* K2Ca6Si4O15 in P2/c, Si vacancy, site 4g at 0.22 0.21 0.24, in the growth that favours it most: r2SCAN with HSE06 band edges formation energy with Fermi level in mid gap 2.59 eV
* MgScAl6 in P4/mmm, #123, under biaxial strain of +1% in the (001) plane: MS-B86bl theoretical band gap 0.00 eV
* Fe4O5F3 in Pc: HSE theoretical band gap 2.09 eV
* CsCl-type ScPd, (221) surface plane: r²SCAN surface energy 1.45 J/m²
* Ca2Co5Si4 in Fmmm: r²SCAN elastic constant (C11) 235 GPa, elastic constant (C12) 51.5 GPa, elastic constant (C13) 86.3 GPa, elastic constant (C22) 166 GPa, elastic constant (C23) 98.1 GPa, elastic constant (C33) 226 GPa
* Sc2IrPd3Si4 in P-4m2, #115: r²SCAN electrons per atom (filled shells, Sc 3d) 1.8, band centre from the Fermi level (filled shells, Sc 3d) -2.12 eV, electrons per atom (filled shells, Pd 4d) 9.2, band centre from the Fermi level (filled shells, Pd 4d) -4.67 eV, electrons per atom (filled shells, Ir 5d) 8.1, band centre from the Fermi level (filled shells, Ir 5d) -3.68 eV
* La2ScZn3 in P6_3/mmc, #194: r²SCAN mean Bader basin volume (La) 25.4 Å³, mean Bader basin volume (Sc) 14.7 Å³, mean Bader basin volume (Zn) 24.1 Å³
* NbCu2Pt in P4/mmm, #123: HSE theoretical band gap 0.00 eV
* ZnPt(CN)4 in P4_2/mcm, #132, (111) surface plane, terminated by half a plane of Pt, with ZnCN beneath: r²SCAN surface energy 0.66 J/m²
* CsNpSF2 in Cmcm: HSE theoretical gap of one spin 3.54 eV
* KRuF6 in R-3m, #166: r²SCAN shear modulus 10 GPa, Young's modulus 26 GPa
* La2Ru3RhGe4 in P-4m2, #115: r²SCAN bulk modulus 124 GPa
* Zr2RuPtSb2 in I-42d, #122, mobile electrons: r2SCAN + spin-orbit coupling (remark: The undoped crystal's own electrons and holes change the coefficient by 10 μV/K or more up to 10¹⁸ per cm³ at 900 K, and the second set's often at heavier doping and lower temperature too. Those values hang on the gap, and on giving electrons and holes the same relaxation time. HSE06 gives these bands a gap of 1.59 eV) Seebeck coefficient at 900 K (doping 1e+18 per cm³) -728 μV/K, Seebeck coefficient at 900 K (doping 1e+19 per cm³) -552 μV/K, Seebeck coefficient at 900 K (doping 1e+20 per cm³) -357 μV/K, Seebeck coefficient at 900 K (doping 1e+21 per cm³) -179 μV/K
* Rb2HfBr2Cl4 in I4/mmm, #139: r2SCAN+rVV10 quadrupole coupling size (Hf) 843 MHz, highest NQR line (Hf) 181 MHz, field gradient Vzz (Br) 11.9 ×10²¹ V/m², field gradient's asymmetry (Br) 0.00, quadrupole coupling size (Br) 88.7 MHz, highest NQR line (Br) 44.4 MHz
* TiAu4 in I4/m, #87, (001)-plane biaxial strain: +2%, cell clamped out of plane: HSEsol energy relative to the unstrained cell 13.60 meV/atom, mean in-plane stress, positive in tension 6.328 GPa
* monoclinic K2TeBr6 in P21/c, (11-1) surface: r2SCAN+rVV10 surface energy 0.22 J/m²
* TaNbOs8 in C2: r²SCAN bulk modulus 361 GPa
* Cs3SmU2S6 in C2/m: r2SCAN+rVV10 (remark: 4f levels left out) theoretical whole band gap of the insulating spin 2.85 eV
* NiRhPd6 in P4/mmm, #123: r²SCAN magnetisation 0.46 T, spin polarisation at Fermi level -73 %
* LaRhAs in I41md, (001) surface, ending in La over As and, on the other side, ending in Rh over As: r²SCAN mean surface energy 1.36 J/m², mean tensile surface stress averaged over directions 0.5 N/m
* orthorhombic CaTiO3 in Pnma: r²SCAN energy above hull 0.0 meV/atom, cohesive energy 6.51 eV/atom, density 4.05 g/cm³ [expt.: density = 3.98 g/cm³ (298 K)]
* Ta6Mn7 in R-3m, #166: r²SCAN states at the Fermi level 0.83 per eV per atom
* Ca3Mn2FeO9 in P3m1, #156, at the lattice parameters of Sr3Mn2FeO9: r²SCAN density of states within about 0.4 eV of the Fermi level 0.310 states/eV per atom, spin polarisation near the Fermi level 33.89 %, largest spin moment on one atom 3.315 μB
* Li4Sr3Ge2N6 in C2/m: r2SCANh energy of formation -0.73 eV per atom
* Sr8Pd2In in C2/m: r²SCAN field gradient Vzz (Pd) -2.01 ×10²¹ V/m², field gradient's asymmetry (Pd) 0.26, quadrupole coupling size (Pd) 32.1 MHz, highest NQR line (Pd) 9.51 MHz, field gradient Vzz (In) 0.98 ×10²¹ V/m², field gradient's asymmetry (In) 0.19
* KNa2GdBr6 in R3, #146: HSE theoretical band gap 5.55 eV
* La3Cu2Ga in Cmmm, #65: r²SCAN quadrupole coupling size (Ga) 6.06 MHz, highest NQR line (Ga) 3.34 MHz
* CO2 in P4_2/mnm, #136, at a pressure of 1 GPa: rVV10 volume 12.7 Å³ per atom [expt.: CO2 (Pa-3) at ambient pressure: volume = 14.82 Å³/atom (150 K, diffraction)]
* Th3Ni3Sn4 in I-43d, #220: r²SCAN width of the hyperbolic range of photon energy 0.00 eV, chroma C* 5, lightness L* 77.4, redness a* -5, yellowness b* 2, least plasma energy over polarisations 1.48 eV
* Y6InAs2Se3 in C2/m: r2SCAN+rVV10 interband ε2 (3 eV) 7.5, interband ε2 (5 eV) 7.3
* cubic Hf3N4, vanadium-on-Hf substitution: HSE transition level above valence band (+1/0) 0.15 eV, transition level below conduction band (+1/0) 1.79 eV, transition level above valence band (0/-1) 0.96 eV, transition level below conduction band (0/-1) 0.98 eV, transition level above valence band (-1/-2) 1.83 eV, transition level below conduction band (-1/-2) 0.12 eV
* Tl3Sr2PaS6 in C2/m, #12: r2SCAN+rVV10 energy of formation -1.57 eV per atom